{"compound": "CuGa₂Se₄", "space_group": "P4̄2m, tetragonal", "method": "r2SCAN", "hull distance [meV/atom]": 38, "cohesive energy [eV per atom]": 3.35, "DOS at the Fermi level [per eV per atom]": 0.58, "unrenormalised electronic heat capacity coefficient [mJ/(mol K²)]": 9.59, "ρ_calc [g cm⁻³]": 5.26}
{"compound": "B2 ZrRh", "method": "r2SCAN", "hull distance [meV/atom]": 77, "cohesive energy [eV per atom]": 6.36, "DOS at the Fermi level [per eV per atom]": 0.93, "unrenormalised electronic heat capacity coefficient [mJ/(mol K²)]": 4.38, "ρ_calc [g cm⁻³]": 9.13}
{"compound": "LaY₂Sb₃", "space_group": "Immm, orthorhombic", "method": "r2SCAN+rVV10", "hull distance [meV/atom]": 16, "cohesive energy [eV per atom]": 4.98, "DOS at the Fermi level [per eV per atom]": 0.10, "unrenormalised electronic heat capacity coefficient [mJ/(mol K²)]": 1.50, "ρ_calc [g cm⁻³]": 6.03, "formation energy per atom including spin-orbit coupling [eV per atom]": -1.431}
{"compound": "zirconium ditelluride (ZrTe2)", "space_group": "P6₃mc, hexagonal", "method": "r2SCAN+rVV10", "hull distance [meV/atom]": 9, "cohesive energy [eV per atom]": 4.71, "DOS at the Fermi level [per eV per atom]": 0.21, "unrenormalised electronic heat capacity coefficient [mJ/(mol K²)]": 1.53, "ρ_calc [g cm⁻³]": 6.06, "formation energy per atom including spin-orbit coupling [eV per atom]": -1.044, "experiment": "ZrTe2 (P-3m1): cohesive energy 4.58 eV per atom (heats of formation), density 6.38 g/cm³, formation enthalpy -294.1 kJ/mol (powder, 298.15 K, fluorine combustion calorimetry)"}
{"compound": "Mg₂ScMoO₆", "space_group": "P1, triclinic", "method": "r2SCAN+U", "heat capacity Cv at 50 K [J/(mol K)]": 13, "heat capacity Cv at 100 K [J/(mol K)]": 59, "heat capacity Cv at 200 K [J/(mol K)]": 143, "heat capacity Cv at 298 K [J/(mol K)]": 187, "heat capacity Cv at 600 K [J/(mol K)]": 230, "heat capacity Cv at 1000 K [J/(mol K)]": 242}
{"compound": "Hf₄Pd", "space_group": "I4/mmm, tetragonal", "method": "r2SCAN", "hull distance [meV/atom]": 43, "cohesive energy [eV per atom]": 6.17, "DOS at the Fermi level [per eV per atom]": 0.90, "unrenormalised electronic heat capacity coefficient [mJ/(mol K²)]": 10.55, "ρ_calc [g cm⁻³]": 13.19, "formation energy per atom including spin-orbit coupling [eV per atom]": -0.267}
{"compound": "Nb₂NiSe₂S₄", "space_group": "C2/m, monoclinic", "method": "r2SCAN+rVV10", "hull distance [meV/atom]": 30, "cohesive energy [eV per atom]": 4.93, "DOS at the Fermi level [per eV per atom]": 0.17, "unrenormalised electronic heat capacity coefficient [mJ/(mol K²)]": 3.69, "ρ_calc [g cm⁻³]": 4.95}
{"compound": "LuNb2Al4", "space_group": "I4/mmm", "system": "+2% biaxial strain in the (001) plane", "method": "PBEsol+DMFT", "electronic specific-heat coefficient γ [mJ/(mol K²)]": 8.407}
{"compound": "NiPt₃", "space_group": "Pmmm, orthorhombic", "method": "PBEsol+DMFT", "electronic specific-heat coefficient γ [mJ/(mol K²)]": 22.420}
{"compound": "PdCuSn(001) surface", "space_group": "I4/mmm, tetragonal", "system": "film thickness 13.5 Å", "method": "PBEsol+DMFT", "electronic specific-heat coefficient γ [mJ/(mol K²)]": 3.633}
{"compound": "Ca₂PdCu₃P₄", "space_group": "P4̄m2, tetragonal", "method": "r2SCAN", "hull distance [meV/atom]": 95, "cohesive energy [eV per atom]": 4.01, "DOS at the Fermi level [per eV per atom]": 0.37, "unrenormalised electronic heat capacity coefficient [mJ/(mol K²)]": 8.7, "ρ_calc [g cm⁻³]": 5.17}
{"compound": "PdAs₂Te₂", "space_group": "R3̄m, rhombohedral", "method": "r2SCAN+rVV10, harmonic, at constant volume", "harmonic vibrational heat capacity at 298 K calculated with r2SCAN [J/(mol K)]": 120.5}
{"compound": "Zn₂GeAs₃", "space_group": "Cc, monoclinic", "method": "r2SCAN", "hull distance [meV/atom]": 60, "cohesive energy [eV per atom]": 2.74, "DOS at the Fermi level [per eV per atom]": 0.36, "unrenormalised electronic heat capacity coefficient [mJ/(mol K²)]": 5.04, "ρ_calc [g cm⁻³]": 5.31}
{"compound": "HfTiNiIr", "space_group": "F-43m", "method": "r2SCAN", "hull distance [meV/atom]": 90, "cohesive energy [eV per atom]": 6.37, "DOS at the Fermi level [per eV per atom]": 0.93, "unrenormalised electronic heat capacity coefficient [mJ/(mol K²)]": 8.76, "ρ_calc [g cm⁻³]": 12.78, "formation energy per atom including spin-orbit coupling [eV per atom]": -0.674}
{"compound": "ZrVW", "space_group": "Imma", "method": "PBEsol+DMFT", "electronic specific-heat coefficient γ [mJ/(mol K²)]": 10.341}
{"compound": "LaYGa₄", "space_group": "P6/mmm, hexagonal", "method": "r2SCAN", "hull distance [meV/atom]": 3, "cohesive energy [eV per atom]": 4.03, "DOS at the Fermi level [per eV per atom]": 0.41, "unrenormalised electronic heat capacity coefficient [mJ/(mol K²)]": 5.76, "ρ_calc [g cm⁻³]": 6.28}
{"compound": "LaNiRhSb2", "space_group": "P4/nmm", "method": "r2SCAN", "hull distance [meV/atom]": 0.0, "cohesive energy [eV per atom]": 4.67, "DOS at the Fermi level [per eV per atom]": 0.38, "unrenormalised electronic heat capacity coefficient [mJ/(mol K²)]": 4.50, "ρ_calc [g cm⁻³]": 8.65, "formation energy per atom including spin-orbit coupling [eV per atom]": -0.839}
{"compound": "CaIrZnSn", "space_group": "C2/m, monoclinic", "method": "r2SCAN", "hull distance [meV/atom]": 46, "cohesive energy [eV per atom]": 3.99, "DOS at the Fermi level [per eV per atom]": 0.48, "unrenormalised electronic heat capacity coefficient [mJ/(mol K²)]": 4.52, "ρ_calc [g cm⁻³]": 8.18, "formation energy per atom including spin-orbit coupling [eV per atom]": -0.495}
{"compound": "Co₃PtAl₄", "space_group": "R3, rhombohedral", "method": "PBEsol+DMFT", "electronic specific-heat coefficient γ [mJ/(mol K²)]": 24.096}
{"compound": "CaLu₂O₄", "space_group": "Pnma, orthorhombic", "method": "r2SCAN", "theoretical density at a temperature of 300 K [g cm⁻³]": 8.09, "bulk modulus without zero-point or thermal effects [GPa]": 123, "bulk modulus (0 K) [GPa]": 122, "bulk modulus (300 K) [GPa]": 122, "Cp at 300 K [J/(mol K)]": 147.0, "specific heat (300 K) [kJ/(kg K)]": 0.324, "experiment": "density 8.09 g/cm³ (CaFe2O4 type, single crystal, X-ray diffraction)"}
{"compound": "HfTi₆Bi", "space_group": "Amm2, orthorhombic", "method": "r2SCAN", "hull distance [meV/atom]": 69, "cohesive energy [eV per atom]": 4.63, "DOS at the Fermi level [per eV per atom]": 1.04, "unrenormalised electronic heat capacity coefficient [mJ/(mol K²)]": 19.60, "ρ_calc [g cm⁻³]": 7.39, "formation energy per atom including spin-orbit coupling [eV per atom]": -0.015}
{"compound": "Ca2RhAu3Ga4", "space_group": "P-4m2", "method": "r2SCAN", "hull distance [meV/atom]": 32, "cohesive energy [eV per atom]": 3.78, "DOS at the Fermi level [per eV per atom]": 0.33, "unrenormalised electronic heat capacity coefficient [mJ/(mol K²)]": 7.9, "ρ_calc [g cm⁻³]": 9.03, "formation energy per atom including spin-orbit coupling [eV per atom]": -0.672}
{"compound": "B19 MoRh", "space_group": "Pmma, orthorhombic", "method": "PBEsol", "lowest ω_opt(Γ) (< 0 if imaginary) [cm⁻¹]": 79.86, "average linear CTE at 300 K [10⁻⁶/K]": 6.800, "mode-averaged Grüneisen parameter at T = 300 K": 2.172, "Cp(300 K) [J/(mol K)]": 48.42, "298.15 K entropy [J/(mol K)]": 60.66}
{"compound": "Ba₄Sr₃", "space_group": "I4/mmm, tetragonal", "method": "r2SCAN", "hull distance [meV/atom]": 0.0, "cohesive energy [eV per atom]": 1.95, "DOS at the Fermi level [per eV per atom]": 0.63, "unrenormalised electronic heat capacity coefficient [mJ/(mol K²)]": 10.36, "ρ_calc [g cm⁻³]": 3.07}